r2SCAN with HSE06 band edges predicts that Sr on K's site in K3(SeO4)F (I4/mcm) (site 8h at 0.19 0.69 0) has a unpaired electrons (charge +1) of 0.00, a unpaired electrons (charge 0) of 1 and a unpaired electrons (charge -1) of 0.00.
r2SCAN shifted to the HSE06 gap gives tetragonal EuH₂SiO₄ (No. 122) a refractive index at 589 nm (across c) of 1.75 and a refractive index at 589 nm (along c) of 1.71.
r²SCAN gives triclinic CeHf₃O₈ (No. 2) (300 K) a cubic forces at classical thermal displacements percent of harmonic of 13, a four phonon percent of heat carrying phonons scattering of 7 and a tunnelling percent of conductivity of 18.
Hartree-Fock predicts that gamma-trigermanium tetranitride (uniaxial [001] strain of -1%) (remark: without LO-TO splitting) has a highest zone-center phonon frequency of 986 cm⁻¹. When unstrained Ge3N4 (Fd-3m) is measured, the highest zone-centre phonon is 856 cm⁻¹ (powder, Raman spectroscopy).